When monoclinic RbNaTe$_5$ (Cm, No. 8) is calculated with DFT-r2SCAN, the heat of formation is -0.54 eV atom⁻¹.
We ran RPBE on orthorhombic perovskite sodium manganese trifluoride and found that its heat of formation is -2.49 eV atom⁻¹.
When triclinic Ag$_5$CuBr$_{12}$ (P$\bar{1}$, No. 2) is calculated with r²SCAN+U+rVV10, the heat of formation is -0.32 eV atom⁻¹.
We ran DFT-r2SCAN on orthorhombic CaLaZnSi$_3$ (Fmmm, No. 69) and found that its heat of formation is -0.63 eV atom⁻¹.
We ran DFT-r2SCAN on Ba8ZrTi7O24 (I4mm) and found that its heat of formation is -3.43 eV atom⁻¹.
We ran DFT-r2SCAN on HfSnTe₄ (P3m1) ((1+1) SL) and found that its heat of formation is -0.56 eV atom⁻¹.
We ran BEEF-vdW on tetragonal EuNiPb$_3$ (I4mm, No. 107) (remark: doubtful: it includes the strain energy of another functional's geometry) and found that its heat of formation is -0.14 eV atom⁻¹.
We ran DFT-r2SCAN on tetragonal scandium tantalate (ScTaO$_4$) (I4$_1$md, No. 109) and found that its heat of formation is -3.45 eV atom⁻¹.
We ran DFT-r2SCAN on orthorhombic Sc$_4$SiS$_2$ (Pnma, No. 62) (no spin) and found that its heat of formation is -1.49 eV atom⁻¹.
We ran DFT-r2SCAN on orthorhombic MgTa$_5$Ru$_6$ (Immm, No. 71) and found that its heat of formation is -0.43 eV atom⁻¹.
When orthorhombic Mn$_2$CoGe (Imm2, No. 44) is calculated with DFT-r2SCAN, the heat of formation is -0.14 eV atom⁻¹.
We ran r²SCANh on Zn15PbGe8Si8As32 (P-4) (no spin) and found that its heat of formation is -0.23 eV atom⁻¹.
When monoclinic Fe$_3$CoPd$_4$ (C2/m, No. 12) is calculated with DFT-r2SCAN, the heat of formation is -0.10 eV atom⁻¹.
We ran B3LYP on trigonal Pd$_2$In$_3$ (P$\bar{3}$m1, No. 164) and found that its heat of formation is -0.57 eV atom⁻¹. Measurements on Pd2In3 (P-3m1) find a formation enthalpy of -285 kJ/mol (at 300 K, by direct drop calorimetry).
When Cu2Ge (Pnma) is calculated with DFT-r2SCAN, the heat of formation is 0.11 eV atom⁻¹.
We ran DFT-HSE06 on SrAuSn (P4/nmm) and found that its heat of formation is -0.61 eV atom⁻¹.